- chalcopyrite AgAlSe2 (I-42d): HSE03 computed smallest valence-to-conduction band gap at the same k-point 2.123 eV, median photon energy hν for optical transitions 6.263 eV; vs expt.: band gap 2.55 eV (chalcopyrite)
- Sn2As2Te5 (P-3m1), ε_biax = -0.5% in the (0001) plane: rev-vdW-DF2 computed smallest valence-to-conduction band gap at the same k-point 0.180 eV
- In3Al4As4P3 (R3m): hybrid DFT (HSE06) computed smallest valence-to-conduction band gap at the same k-point 1.496 eV
- ordered In0.25Ga0.75N (Amm2), ε_biax = -1% in the (001) plane: WC computed smallest valence-to-conduction band gap at the same k-point 0.793 eV; vs expt.: In0.25Ga0.75N (alloy, wurtzite, P63mc): band gap 2.71 eV (film, spectroscopic ellipsometry)